DFT results

K8FeSb7S16 (C2) | hybrid DFT (HSE06) | calculated Eg 1.93 eV
TiAs (P-6m2), (0001) in-plane biaxial strain of -2% | AM05 | calculated Eg 0.00 eV [observed: unstrained TiAs (P63/mmc): band gap = 0 eV (metallic, no gap)]
Li2Sn2Se3 (C2/m) | optB88-vdW | calculated Eg 0.27 eV
La2Ir3CuGa4 (P-4m2), (110) in-plane biaxial strain of -2% | HSEsol | calculated Eg 0.00 eV
Tl3AgU2S6 (C2/m) | hybrid DFT (HSE06) | calculated Eg 2.14 eV
NdOs4Sb12 (Im-3) | DFT (r2SCAN) (remark: 4f levels left out) | calculated Eg 0.00 eV [observed: band gap = 0 eV (skutterudite, a metal, no gap)]
Rb4Ge(P2S6)2 (C2/c) | B3LYP | calculated Eg 3.60 eV [observed: Rb4Ge(P2S6)2 (monoclinic): band gap = 3.0 eV]
Sr2SnO4 (Cmce) | hybrid DFT (HSE06) | calculated Eg 4.61 eV [observed: optical gap = 4.6 eV (roughly, at an unstated temperature, by optical absorption)]
body-centered cubic Nb, -1.5% strain applied along the [001] axis | hybrid DFT (HSE06) | calculated Eg 0.00 eV [observed: unstrained Nb (Im-3m): band gap = 0 eV (a metal, no gap)]
Ga2Ge2S7 (Cmc21) | DFT (r2SCAN) | calculated Eg 2.59 eV
Ba4Bi2S (I4/mmm) | hybrid DFT (HSE06) | calculated Eg 1.00 eV
RbAuF6 (R-3) | hybrid DFT (HSE06) | calculated Eg 4.56 eV
ScCuSe2 (R-3m) | hybrid DFT (HSE06) | calculated Eg 2.00 eV
C12H14N2NiO4 (C2/c) | r2SCAN+rVV10 | calculated Eg 2.55 eV
RbSrSb (P4/nmm) | WC | calculated Eg 1.19 eV
clinoenstatite (MgSiO3) (P21/c) | DFT (r2SCAN) | calculated Eg 5.64 eV [observed: MgSiO3 (enstatite, Pbca): band gap = 8.8 eV (300 K, normal-incidence specular reflectance)]
CaMgGa2 (Fm-3m) | hybrid DFT (HSE06) | calculated Eg 0.00 eV
BaFe4O7 (P63/m), ε = +2.25% along [1-100], all other strain components zero | HSE12 (remark: not the ground state) | calculated Eg 3.35 eV
Ca2ZrO4 (P4122) | hybrid DFT (HSE06) | calculated Eg 5.81 eV
Sr2Ag3Ga5 (Ibam) | DFT (r2SCAN) | calculated Eg 0.00 eV
La2MgAlO6 (R-3) | DFT (r2SCAN) | calculated Eg 0.00 eV
BiCu2InTe4 (C2/m) | r2SCAN+rVV10 | calculated Eg 0.00 eV
La2InGe (P4/mmm) | hybrid DFT (HSE06) | calculated Eg 0.00 eV
PbB2GeO6 (R-3), at the lattice parameters of CaB2GeO6 | hybrid DFT (HSE06) | calculated Eg 5.32 eV
TlCoUS3 (Cmcm) | hybrid DFT (HSE06) | calculated Eg 1.76 eV
BaTa2As2O11 (R-3m), (11-20) in-plane biaxial strain of +1.2% | evGW@r2SCAN | calculated Eg 5.57 eV
LiYS2 (P4/mmm) | MN15-L | calculated Eg 0.88 eV
Mn3Ga2Al2 (C2/m), (100) slab, slab thickness = 4.0 Å | PBEsol+DMFT | calculated Eg 0.00 eV
HfZr4Ag (P4/mmm), (110) slab, slab thickness = 6.6 Å | hybrid DFT (HSE06) | calculated Eg 0.00 eV
skutterudite IrP3 (Im-3) | hybrid DFT (HSE06) | calculated Eg 0.72 eV
PbMgAsO4F (C2/c), on the lattice of CaMgAsO4F | B3LYP | calculated Eg 5.11 eV
Y2Mo2Ge2C (C2/m), (100) slab, slab thickness = 13.7 Å | hybrid DFT (HSE06) | calculated Eg 0.00 eV